Formula; Space group; Case; Theory; Result; experiment
Fe2PtGe; P4/mmm; -; DFT-r2SCAN; "electric field gradient V_zz at Fe -5.24 ×10²¹ V/m²; Fe quadrupolar asymmetry parameter η_Q 0.70; electric field gradient V_zz at Ge 0.05 ×10²¹ V/m²; Ge quadrupolar asymmetry parameter η_Q 0.00"; -
Zr3Ta2Ga3; P6_3/mcm, hexagonal; -; DFT-r2SCAN; "absorptive part of the interband relative permittivity at 0.5 eV 35; absorptive part of the interband relative permittivity at 0.75 eV 28; absorptive part of the interband relative permittivity at 1 eV 28; absorptive part of the interband relative permittivity at 1.25 eV 26; absorptive part of the interband relative permittivity at 1.5 eV 26; absorptive part of the interband relative permittivity at 2 eV 26"; -
NiRuP4; P2/m, monoclinic; -; DFT-r2SCAN; "electric field gradient V_zz at Ni 2.48 ×10²¹ V/m²; Ni quadrupolar asymmetry parameter η_Q 0.00; magnitude of the Ni quadrupole coupling constant 9.70 MHz; highest nuclear quadrupole resonance frequency of nickel 4.85 MHz; electric field gradient V_zz at Ru 17.2 ×10²¹ V/m²; Ru quadrupolar asymmetry parameter η_Q 0.71"; -
PbNi(SeO3)2; Cmc2_1, orthorhombic; -; r2SCAN+U; V/N 14.5 Å³/atom; volume 14.40 Å³/atom (293 K, diffraction)
Co5Al4Ge; P4/mmm, tetragonal; +1% [001] uniaxial strain, lateral dimensions fixed; DFT-r2SCAN; lowest ω_opt(Γ) (< 0 if imaginary) 90.58 cm^-1; -
delafossite CuGaO2; -; -; DFT-HSE06; "theoretical widest DOS gap near the Fermi level E_F 2.448 eV; theoretical ε(lowest unoccupied) − ε(highest occupied) 2.448 eV"; band gap 2.55 eV (powder, optical absorption)
Hf4SbAs2P; P-6m2; -; DFT-r2SCAN; "first-neighbor distance r(Hf–As) 2.64 angstrom; first-neighbor distance r(Hf–P) 2.72 angstrom; first-neighbor distance r(Hf–Sb) 2.91 angstrom"; -
PaGeO4Cl; C2/m; -; DFT-r2SCAN; V/N 16.1 Å³/atom; -